[experimental] KAl11O17 (beta alumina, P63/mmc, Z = 2): unit cell volume = 611.3 Å³
[experimental] YH9C4N2O8 (Pca21, Z = 4, 290 K, diffraction): unit cell volume = 913.2 Å³
[experimental] Al3Ti (D022, I4/mmm, Z = 2): unit cell volume = 125.7 Å³
[experimental] Tl2PtCl6 (K2PtCl6 type (J1_1), Fm-3m, 36 atoms per cell): unit cell volume = 935.4 Å³
[experimental] Cs2TlVF6 (elpasolite, Fm-3m, Z = 4, powder diffraction): unit cell volume = 787.4 Å³
[experimental] Li6PS5Cl (cubic argyrodite, F-43m, 52 atoms per cell, powder, XRD): unit cell volume = 958.3 Å³
[experimental] AlPO4 (high-cristobalite, F-43m, 24 atoms per cell, high-temperature form): unit cell volume = 374.8 Å³
[experimental] BaCoO2 (P3121, Z = 3, diffraction): unit cell volume = 199.5 Å³